[HSE06] Ti2BiNaO6 in Cmc21, no. 36: calculated least direct gap = 4.08 eV [experiment: Na0.5Bi0.5TiO3 (alloy, R3c): optical gap = 3.03 eV (ceramic, direct-gap Tauc extrapolation, UV-visible Tauc plot)]
[PBEsol] TiAgPt2 in P-6m2: volume = 15 Å³ per atom
[r2SCAN+rVV10] BeMnSe2 in I-42d: density = 4.50 g/cm³, energy above competing phases = 39 meV/atom, cohesive energy = 4.09 eV/atom
[r²SCAN] CaC2-I in I4/mmm: volume = 16 Å³ per atom [experiment: CaC2 (P-1): volume = 16.32 Å³/atom (diffraction)]
[PBEsol] TiAg2In in Fm-3m (remark: without LO-TO splitting): highest zone-center phonon frequency = 181 cm⁻¹
[HSE06] ZrTl2Cl6 in P21/c, no. 14: calculated least direct gap = 4.34 eV
[PBEsol] half-Heusler PdScSb: bulk modulus = 112 GPa
[r²SCAN] Au2Ra in I41/amd, no. 141: formation energy = -0.7 eV per atom
[r²SCAN] WVCS in R3m, no. 160 (remark: doubtful): Drude plasma energy (along c) = 4.201 eV
[r²SCAN] CdPd2Sr in Pnma, no. 62: density = 7.55 g/cm³, cohesive energy = 3.29 eV/atom, states at Fermi level = 0.21 per eV per atom
[PBEsol] rock-salt YS in Fm-3m, no. 225, +1.6% biaxial strain in the (001) plane: volume = 21 Å³ per atom [experiment: unstrained YS (Fm-3m): volume = 20.65 Å³/atom (diffraction)]
[VASP (PBEsol with hybrid band edges)] GaAs with 10^19.9 beryllium dopant atoms per cubic centimetre, synthesized at 1000 °C with the anion share set to 0.65 (remark: in holes, at the solubility limit): log10 of the doping limit per cm³ = 20.35
[rev-vdW-DF2] FeBr2, freestanding sheet, two layers, parallel, Br over a deeper Br: density of states within about 0.2 eV of the Fermi level = 0.940 states/eV per atom, spin polarisation near the Fermi level = -100 %, largest spin moment on one atom = 3.452 μB
[r²SCAN] Mg4Li2GeAs2 in P3m1, no. 156: formation energy = -0.7 eV per atom
[r2SCAN+rVV10] Ni4MgCe(311) surface in F-43m, no. 216, no spin: surface energy = 2.0 J/m²
[r²SCAN] AuBiGd2O6 in P-1, no. 2: net magnetic moment = 0.0 μB per atom
[PBEsol] YCuSe2 in R3m: mean width of the phonons, as a share of their frequency, at 300 K by the Boltzmann equation in PBEsol = 7.8 %, lattice thermal conductivity in PBEsol at 300 K in the worst direction = 1.83 W/(m K), ratio of the lattice thermal conductivity in PBEsol at 300 K in the best direction to that in the worst = 1.2, lattice thermal conductivity in its best direction at 300 K by the Boltzmann equation in PBEsol = 2.14 W/(m K), free path beyond which half of the heat is carried at 300 K by the Boltzmann equation in PBEsol = 37.4 nm, mean lattice thermal conductivity with one isotope of each element at 300 K by the Boltzmann equation in PBEsol = 2.04 W/(m K)
[PBE] Na3O3N in Amm2, no. 38: volume = 15 Å³ per atom
[PBE] PtBaSe6 in R-3, no. 148: density = 6.36 g/cm³, energy above competing phases = 48 meV/atom, cohesive energy = 3.53 eV/atom
[G₀W₀@r2SCAN] MgCoH3 in Pm-3m, start: r²SCAN: band gap by G0W0 from r2SCAN = 1.71 eV, least direct gap within one spin by G0W0 from r2SCAN = 2.00 eV, splitting of the conduction edge between the spins by G0W0 from r2SCAN = 0.00 eV, splitting of the valence edge between the spins by G0W0 from r2SCAN = 0.00 eV
[r2SCAN+rVV10] Rb2GeTeO6 in P-31c: density = 5.12 g/cm³, energy above competing phases = 20 meV/atom, cohesive energy = 4.20 eV/atom
[an optimally tuned hybrid (PBE-based)] MgK2H4 in I4/mmm, no. 139: calculated excess of the least direct gap over the band gap, by the optimally tuned hybrid = 0.41 eV, tuned share of exact exchange at short range = 44.2 %, spread of the Wannier function that it's tuned on = 1.71 Å²
[PBE+D3(BJ)] MoReS2Se2 in Cm, sheet, 2 layers: cleavage energy = 0.6 J/m²
[r2SCAN+U] OsFe3O8 in Cmmm, no. 65: density = 6.36 g/cm³
[r2SCAN+rVV10] AgLi4Cl5 in R-3m, no. 166: mean electron effective mass = 0.87 electron masses
[PW91] ordered Mg0.75Zn0.25O in P4/mmm, no. 123, -2.4% biaxial strain in the (001) plane: energy relative to the unstrained cell = 11.10 meV/atom, mean in-plane stress, positive in tension = -8.303 GPa
[PBEsol] Al4Ca4Si4H3 in P3m1, no. 156: formation energy = -0.4 eV per atom
[r²SCAN] Cs2Te4O9 in R3m, no. 160: density = 5.13 g/cm³, cohesive energy = 3.57 eV/atom
[r2SCAN+U] Fe2CsO4 in P-1, no. 2: formation energy = -1.6 eV per atom
[r²SCAN] CoRb3S3 in C2/m, no. 12: largest atomic moment = 2.57 μB, magnetisation = 0.00 T, lead of parallel spins over the best other order = -12 meV per magnetic atom
[PBEsol] zinc-blende CdS in F-43m, no. 216, +1.5% biaxial strain in the (001) plane (remark: doubtful): mean electronic relative permittivity = 6.474, mean lattice thermal conductivity at 300 K = 16.27 W/(m K), lattice thermal conductivity across the c axis at 300 K = 16.64 W/(m K), lattice thermal conductivity along the c axis at 300 K = 15.51 W/(m K), mean lattice thermal conductivity at 300 K with a single isotope of each element = 17.17 W/(m K), long-wavelength refractive index (mean over directions) = 2.544 [experiment: unstrained CdS (P63mc): thermal conductivity = 0.2 W/(cm K) (300 K); unstrained CdS (greenockite, P63mc): thermal conductivity = 14 W/(m K) (in the basal plane); unstrained CdS (hawleyite, F-43m): refractive index = 2.5 (at 589 nm); unstrained CdS (phase not stated): thermal conductivity = 0.2 W/(cm K), or 20 W/(m K) (along c, 300 K, lattice part); unstrained CdS (zincblende, F-43m): electronic permittivity = 5.27]
[HSE06@PBE] cubic SrF2 in Fm-3m, -2.4% biaxial strain in the (001) plane: calculated smallest direct gap = 9.267 eV